Calculations on AuCu2Ge in Pmmn with r2SCAN yield a volumetric mass density of 11.59 g/cc, a cohesive energy Ec of 3.72 eV/atom and a density of states at the Fermi level of 0.26 per eV per atom. Calculations on K2CuF4 (potassium tetrafluorocuprate(II)) in Cmce with r2SCAN+U yield an EFG Vzz (K) of -0.90 ×10²¹ V/m², an EFG asymmetry parameter η at the K site of 0.00, a magnitude of CQ(K) of 1.32 MHz, a highest-frequency K NQR line of 0.659 MHz, an EFG Vzz (Cu) of -22.6 ×10²¹ V/m² and an EFG asymmetry parameter η at the Cu site of 0.10. With rVV10, we obtain for WTiSSe3 in P3m1 a C33 of 50.69 GPa, a C44 of 15.96 GPa and an isotropic Poisson ratio (VRH) of 0.235. Calculations on the GeF3 (100) surface in Fm-3m (outermost layer F, subsurface Ge2F4) with r2SCAN yield a theoretical energy gap at the surface of 3.96 eV. With HSE06+SOC, we obtain for electrons as charge carriers in CaSrO2 in R-3m a thermopower at 300 K for a doping level of 1e+18 cm⁻³ of -520 μV/K, a thermopower at 300 K for a doping level of 1e+19 cm⁻³ of -323 μV/K, a thermopower at 300 K for a doping level of 1e+20 cm⁻³ of -143 μV/K and a thermopower at 300 K for a doping level of 1e+21 cm⁻³ of -37 μV/K. With SCAN, we obtain for ZnNaP in P63/mmc a theoretical Eg of 1.6 eV. With HSE06, we obtain for PbCs2F2Cl4 in I4/mmm (remark: doubtful) a hole eff. mass (directional harmonic avg.) of 1.566 m0. With r2SCAN, we obtain for YErNa2S4 in P2/m (remark: 4f levels left out) an E above hull of 0.0 meV atom⁻¹ and a volumetric mass density of 3.99 g/cc. Calculations on MnLaSi2 in Cmcm with r2SCAN yield a magnetic moment of 0.0 μ_B/atom. Measurements on it find a net moment of 0.45 μB/atom (extrapolated to infinite field, at 4.2 K, by magnetic measurements, on a polycrystal). Calculations on Ir6CoFe2 in P-31m (+3% biaxial strain parallel to (0001)) with r2SCAN (remark: without LO-TO splitting) yield an ω_max(Γ) of 288 cm-1. Calculations on EuSHBr in P63mc with r2SCAN+rVV10 yield a magnetic polarization J of 0.79 T. With PBEsol, we obtain for HfNi2P2 in P-3m1 (on the lattice of TaNi2P2) a phonon contribution to the basal-plane electrical resistivity at 300 K of 19.75 uOhm cm, a ρc (phonon-limited, 300 K) of 18.17 uOhm cm, a λ of 0.560 and an electron mean free path at 300 K of 4.601 nm.